Computed values

DFT (r2SCAN) gives MoCeBaN$_4$ [P2$_1$/m, No. 11] a minimum Mo–N interatomic distance of 1.80 Å, a minimum Ce–N interatomic distance of 2.32 Å and a minimum Ba–N interatomic distance of 2.67 Å.
DFT (r2SCAN) predicts that Ga$_3$AgCa$_3$ [C2/m, No. 12] has an intraband plasma frequency of 3.08 eV, an RMS Fermi velocity of 3.56 ×10⁵ m/s, a ρ·λ of 20.0 ×10⁻¹⁶ Ω m², a lowest free-carrier plasma energy of 2.34 eV, a maximum plasma energy ħω_p of 3.59 eV and a product of bulk resistivity and mean free path (ρ$_{0λ}$) along the optimal axis of 15.1 ×10⁻¹⁶ Ω m².
r2SCAN with the coupling to phonons gives InBa [Cmcm, No. 63] a Sommerfeld coefficient γ (r2SCAN, SOC-corrected where applicable) of 1.64 mJ/(mol K²).
AM05 predicts that InSc$_2$N$_3$ [Immm, No. 71] has a calculated E$_{gap}$ of 1.09 eV.
r2SCAN with spin–orbit coupling predicts that SrH$_4$S$_3$ [Pmc2$_1$, No. 26] has a spin splitting ΔE$_{VB}$ of 49 meV and a CB spin splitting of 0.00 meV.
rMS-RPBEl predicts that YRu2Ga2C [P4/mmm] has a formation energy of -0.44 eV per atom.
hybrid DFT (HSE06) predicts that CrK$_3$Rb$_3$Cl$_8$ [C2/m, No. 12] has a maximum absolute site-projected moment within Cr spheres of 3.51 μB.
DFT (r2SCAN) gives hcp Ru [P6$_3$/mmc, No. 194] a bulk modulus B$_0$ of 340 GPa. In experiments on Ru (P63/mmc), the bulk modulus is 321 GPa.
r2SCAN+rVV10 predicts that the (01-18) surface of InAlSb2 [R3m] (ending in InAlSb2 over InAlSb2, from the bulk band edges) has a surface ionization potential (IP) of 4.79 eV.
r2SCAN+rVV10 predicts that WRuO$_6$ [P2$_1$/c, No. 14] has a density of 6.63 g cm⁻³, a signed distance to the hull of all other phases (positive above) of 115 meV atom⁻¹, a cohesive energy of 5.55 eV per atom and a total DOS at the Fermi energy of 0.44 per eV per atom.
DFT (r2SCAN) predicts that Ga$_3$CoTi$_{12}$ [Pmm2, No. 25] has a number of 4p electrons per gallium atom in filled states of 2.8 and a centroid of the occupied Ga 4p PDOS (E$_F$ = 0) of -2.58 eV.
r2SCAN shifted to the HSE06 gap gives CuZnP2O7 [P-1] a n$_∞$ of 1.72, a clamped-ion dielectric permittivity ε(∞) of 2.95, a refractive index n (λ = 589 nm) of 1.74, an optical birefringence (λ → ∞) of 0.117, a birefringence at a wavelength of 589 nm of 0.135 and an Abbe value of 40.
r2SCAN+U+rVV10 gives Co$_2$BiCsBr$_8$ [R$\bar{3}$, No. 148] an electron density-of-states effective mass of 14 m₀, a CB effective density of states at 300 K of 1.3e+21 cm⁻³, a splitting between the lowest CB and the next like-spin CB of 0.18 eV, a m$_h$* of 6.8 m₀, a valence band DOS mass of 9.6 m₀ and an effective density of states for holes at T = 300 K of 7.4e+20 cm⁻³.
HISS predicts that PdRh$_3$Y$_4$ [P4/mmm, No. 123] has a DOS near E$_F$ (about ±0.2 eV) of 0.371 states/eV per atom.
DFT (r2SCAN) gives NbWZn4 [F-43m] a Nb-4d N(E$_F$) per eV per Nb atom of 0.63, a W-5d N(E$_F$) per eV per W atom of 0.67 and a Zn-3d N(E$_F$) per eV per Zn atom of 0.017.
rMS-RPBEl gives Al$_2$Ta$_2$Hf (101) [P4/mbm, No. 127] (film thickness 10.8 Å) a work function Φ of 3.73 eV.
DFT (r2SCAN) gives chalcopyrite GaCuSe$_2$ [I$\bar{4}$2d, No. 122] a calculated smallest direct band-gap energy E$_g$,dir of 0.57 eV. Experiment gives it a band gap of 1.68 eV (bulk).
DFT (r2SCAN) gives Sc3Co2Pt [P4/mmm] an electronic DOS at the Fermi energy of 0.34 per eV per atom.
DFT (r2SCAN) gives EuAg2InS4 [I-42m] a main component V$_{zz}$ of the EFG tensor at In of -1.92 ×10²¹ V/m², an In-site field-gradient asymmetry parameter of 0.00, a magnitude of the In quadrupole coupling constant of 35.7 MHz, a highest ν$_{NQR}$(In) of 5.96 MHz, a main component V$_{zz}$ of the EFG tensor at S of -8.83 ×10²¹ V/m² and a S-site field-gradient asymmetry parameter of 0.02.
DFT (r2SCAN) predicts that keatite (SiO$_2$) has a high-frequency dielectric constant ε$_∞$ (r2SCAN) of 2.27. Measurements on SiO2 (amorphous) find an electronic permittivity of 2.13 (293 K, square of refractive index).
DFT (r2SCAN) predicts that CuAlTeS [I212121] (at 300 K) has a frequency at 50% cumulative lattice thermal conductivity of 36 1/cm and a frequency at 90% cumulative lattice thermal conductivity of 55 1/cm.
DFT (r2SCAN) predicts that GaCuLaCaO$_5$ [Cm, No. 8] has a separation of the two highest valence bands in the VBM spin channel of 0.62 eV.
hybrid DFT (HSE06) predicts that Ir$_4$FeRu$_4$ [I4/mmm, No. 139] has a total magnetic moment per atom of 0.15 μB per atom.
r2SCAN+rVV10 predicts that Be$_{10}$Ge$_3$Te$_{16}$ [P$\bar{4}$3n, No. 218] has a calculated E$_{gap}$ of 0.83 eV.
r2SCAN+rVV10 predicts that PdTeSe [P3m1, No. 156] has a main component V$_{zz}$ of the EFG tensor at Te of 4.99 ×10²¹ V/m², a Te-site field-gradient asymmetry parameter of 0.00, a main component V$_{zz}$ of the EFG tensor at Se of 7.36 ×10²¹ V/m² and a Se-site field-gradient asymmetry parameter of 0.00.
DFT (r2SCAN) gives SbP5 [Cm] a NLO coefficient d$_{powder}$ of 282 pm/V, a maximum second-order NLO coefficient d for co-polarized fundamental and SH waves of 622 pm/V and a Miller's delta of 0.208 pm/V.
DFT (r2SCAN) predicts that Ni2IrPt [R-3m] has an intraband plasma frequency of 5.93 eV, an RMS Fermi velocity of 4.73 ×10⁵ m/s, a ρ·λ of 7.47 ×10⁻¹⁶ Ω m², a lowest free-carrier plasma energy of 3.96 eV, a maximum plasma energy ħω_p of 6.70 eV and a product of bulk resistivity and mean free path (ρ$_{0λ}$) along the optimal axis of 6.07 ×10⁻¹⁶ Ω m².
r2SCAN0 gives In4AsPSb2 [Cm] (+2.4% shear strain between [010] and [100]) a strain energy of 1.273 meV atom⁻¹ and a shearing stress (τ) of 0.562 GPa.
r2SCAN with HSE06 band edges gives lithium incorporated on the magnesium sublattice in CdMgSi$_2$P$_4$ [I$\bar{4}$, No. 82] (in the growth limit that most favours this defect) (remark: further charges may be stable) a formation energy for E$_F$ in the middle of the band gap of 0.48 eV.
LDA (VWN) predicts that GaSc$_2$S [P6$_3$/mmc, No. 194] has a DOS near E$_F$ (about ±0.4 eV) of 0.558 states/eV per atom.
r2SCAN+rVV10 gives a film of copper(100) [Fm$\bar{3}$m] on TbZn(100) [Pm$\bar{3}$m], coincidence cell 3 an ideal work of separation of 3.40 J/m^2, a shortest distance across the interface of 2.42 Å and a contact potential difference of 0.283 eV.
DFT (r2SCAN) predicts that BiLaO$_3$ [R$\bar{3}$, No. 148] has a B/G of 2.16, a longitudinal speed of sound of 3.39 km s⁻¹, a sound velocity v$_T$ (shear mode) of 1.81 km s⁻¹, a mean sound velocity v$_m$ of 2.02 km s⁻¹, a T$_{Debye}$ of 233 K and a glass limit of κ$_{lat}$ of 0.58 W/m-K.